First-principles data

Calculations on Ti3AlN2 MAX phase with DFT (r2SCAN) yield a wavelength (dip in reflectance) of 550 nm and a reflectance (dip in reflectance) of 55 %.
With DFT (r2SCAN), we obtain for TiMn3S6 (R3, No. 146) a field gradient Vzz (Ti) of 0.81 ×10²¹ V/m², a field gradient's asymmetry (Ti) of 0.00, a quadrupole coupling size (Ti) of 4.82 MHz and a highest NQR line (Ti) of 1.03 MHz.
With DFT (r2SCAN), we obtain for Zn2NiCa8 (C2/m, No. 12) a volume of 33.5 Å³/atom.
With r2SCAN+rVV10, we obtain for C24H24O18Yb2 (P-1) an elastic constant (C24) of -4.2 GPa, an elastic constant (C25) of 1.0 GPa, an elastic constant (C26) of -7.9 GPa, an elastic constant (C34) of -14.6 GPa, an elastic constant (C35) of 10.4 GPa and an elastic constant (C36) of -15.0 GPa.
Calculations on cubic aluminum nitride (F-43m, No. 216) (3 GPa) with hybrid DFT (HSE06) yield a mean electron effective mass of 0.36 m_e.
With r2SCAN+rVV10, we obtain for Bi2InRb3 (Ibam, No. 72) a formation energy of -0.48 eV/atom.
With DFT-LDA, we obtain for CuPt-ordered GaP0.5As0.5 a calculated smallest direct gap of 0.920 eV. When GaP0.5As0.5 (alloy, F-43m) is measured, the smallest direct gap is 2.04 eV (polycrystal, 1e+17 carriers per cm³, 300 K, electroreflectance).
With DFT (r2SCAN), we obtain for Ag6SbF12 (R-3, No. 148) a plasma frequency of 0.46 eV, a rms Fermi velocity of 0.64 ×10⁵ m/s, a resistivity times mean free path of 158 ×10⁻¹⁶ Ω m², a lowest plasma frequency of 0.32 eV, a highest plasma frequency of 0.51 eV and a resistivity times mean free path along best axis of 128 ×10⁻¹⁶ Ω m².
With r2SCAN+rVV10, we obtain for a film of Pna21 CdP2(100) on C2/c Ta2O5(110) a work of separation of 0.56 J/m², a shortest distance across of 2.20 Å and an interface dipole of 0.18 eV.
With r2SCAN+rVV10, we obtain for amorphous 84.5ZnO–7In2O3–8.6MgO (mol%) (remark: a learned potential made the glass) an electronic dielectric constant of 4.27 and a static dielectric constant of 12.2.
With r2SCAN+rVV10, we obtain for C10H10ClN3O2S (P-1, No. 2) an electrons per atom (filled shells, C 2p) of 2.8, a band centre from the valence band top (filled shells, C 2p) of -5.44 eV, an electrons per atom (filled shells, H 1s) of 0.7, a band centre from the valence band top (filled shells, H 1s) of -5.99 eV, an electrons per atom (filled shells, O 2p) of 4.4 and a band centre from the valence band top (filled shells, O 2p) of -3.81 eV.
Calculations on B19 MoRh (Pmma) with DFT (r2SCAN) yield a plasma frequency of 6.96 eV, a rms Fermi velocity of 6.06 ×10⁵ m/s, a resistivity times mean free path of 6.41 ×10⁻¹⁶ Ω m², a lowest plasma frequency of 6.55 eV, a highest plasma frequency of 7.68 eV and a resistivity times mean free path along best axis of 5.24 ×10⁻¹⁶ Ω m².
With r2SCAN+rVV10, we obtain for C6H18I6N2Pb (P21/c, No. 14) an energy above hull of 65 meV/atom, a cohesive energy of 3.61 eV/atom, a density of 3.46 g/cm³ and a formation energy with spin-orbit coupling of -0.273 eV/atom.
With r2SCAN+rVV10, we obtain for a film of P-3c1 Mg4Ta2O9(0001) on P63/mmc WSe2(0001) a work of separation of 0.43 J/m², a shortest distance across of 2.82 Å and an interface dipole of 0.00 eV.
Calculations on Ga2Zn2Y (I4/mmm, No. 139) (1.5 GPa) with LDA (VWN) yield a density of states within about 0.2 eV of the Fermi level of 0.255 states/eV per atom.
With DFT (r2SCAN), we obtain for TlNaK2F6 (Fm-3m, No. 225) a bulk modulus of 44 GPa.
With DFT (r2SCAN), we obtain for Al4Pt3Y2Si (P-4m2, No. 115) a volume of 18.2 Å³/atom.
With r2SCAN+rVV10 shifted to the HSE06 gap, we obtain for VSr2S4 (P21/m, No. 11) a refractive index at long wavelengths of 2.34, an electronic permittivity of 5.49, a refractive index at 589 nm of 2.51, a birefringence at long wavelengths of 0.198, a birefringence at 589 nm of 0.628 and an onset of direct absorption at 1 per μm of 1.95 eV.
With r2SCAN shifted to the HSE06 gap, we obtain for Os2CaO6 (P-31m, No. 162) a refractive index at 589 nm (across c) of 3.02 and a refractive index at 589 nm (along c) of 2.28.
Calculations on ZnCo2MnC (P4/mmm, No. 123) with DFT (r2SCAN) yield a colour CIELAB (L*) of 75, a colour CIELAB (a*) of 0.00, a colour CIELAB (b*) of 0.00 and a colour CIELAB (C*) of 1.
With PET-OMat-S (machine-learned potential), we obtain for MoO3 (molybdenum trioxide) (P63, No. 173) ((10-10) plane strained biaxially by -2.4%) a volume of 12.1 Å³/atom. Experimentally, unstrained MoO3 (Pnma) has a volume of 12.69 Å³/atom (diffraction).
With HSEsol, we obtain for pyrope (Al2Mg3Si3O12) a highest phonon at Γ with LO-TO splitting of 1088 cm⁻¹.
With DFT (r2SCAN), we obtain for MgSe2O7 (P-1) an elastic constant (C44) of 22.9 GPa, an elastic constant (C55) of 26.0 GPa, an elastic constant (C66) of 16.1 GPa, an elastic constant (C14) of 0.9 GPa, an elastic constant (C15) of 1.3 GPa and an elastic constant (C16) of -12.7 GPa.
With DFT (r2SCAN), we obtain for Zn2Au3Sc (P-3m1, No. 164) a states at the Fermi level of 0.35 per eV per atom.
Calculations on rock-salt sodium fluoride (Fm-3m, No. 225) ((111) plane strained biaxially by -3%) with HSE06+BSE yield a binding energy of the lowest direct exciton of 1.793 eV, an energy of the lowest bright exciton of 7.010 eV and a refractive index at 589 nm with excitons of 1.417. In experiments on unstrained NaF (Fm-3m), the exciton binding energy is 0.8 eV (tightly bound (Frenkel) exciton) and the refractive index is 1.34.
Calculations on conduction electrons in FeAsS (iron arsenic sulfide) (P21/c, No. 14) with r2SCAN+SOC (remark: The undoped crystal's own electrons and holes change the coefficient by 10 μV/K or more up to 10¹⁸ per cm³ at 600 K and up to 10¹⁹ at 900 K, and the second set's often at heavier doping and lower temperature too. Those values hang on the gap, and on giving electrons and holes the same relaxation time. r2SCAN usually makes a gap too narrow) yield a Seebeck coefficient at 900 K (doping 1e+18 per cm³) of -152 μV/K, a Seebeck coefficient at 900 K (doping 1e+19 per cm³) of -336 μV/K, a Seebeck coefficient at 900 K (doping 1e+20 per cm³) of -417 μV/K and a Seebeck coefficient at 900 K (doping 1e+21 per cm³) of -237 μV/K.
Calculations on Ru5MnSi4 (P4/mmm, No. 123) with DFT (r2SCAN) yield a states at the Fermi level of 0.28 per eV per atom.
Calculations on Ge2B2O5 (P1, No. 1) with DFT (r2SCAN) yield a strongest Raman line of 143 cm-1, a strongest Raman line percent of area of 7, a strongest Raman line efficiency of 41 ×10⁻⁹ per cm per sr, a total Raman efficiency of 610 ×10⁻⁹ per cm per sr and a mean electronic permittivity of 3.65.
Calculations on Ca3Na6Ge3Se2Br16 (P1, No. 1) (dopant pair: middle) with r2SCAN0 (remark: doubtful: it includes the strain energy of another functional's geometry) yield an interaction energy of the pair (negative for attraction) of -1.129 eV.
With r2SCAN+rVV10, we obtain for Cd2KCs2Br7 (I4/mmm, No. 139) an energy above hull of 40 meV/atom, a cohesive energy of 2.83 eV/atom and a density of 4.28 g/cm³.
Calculations on amorphous Ge36Te64 with r2SCAN with HSE06's shift (remark: a learned potential made the glass) yield a refractive index at 1550 nm of 4.511.
Calculations on the interface of GaSb0.1875As0.8125 with In0.0625Al0.875Ga0.0625As (substrate: GaAs(001)) with HSE06+SOC yield an electron barrier from the first layer into the second of 0.133 eV, a hole barrier from the first layer into the second of 0.794 eV, a calculated first layer's gap of 0.989 eV and a calculated second layer's gap of 1.917 eV.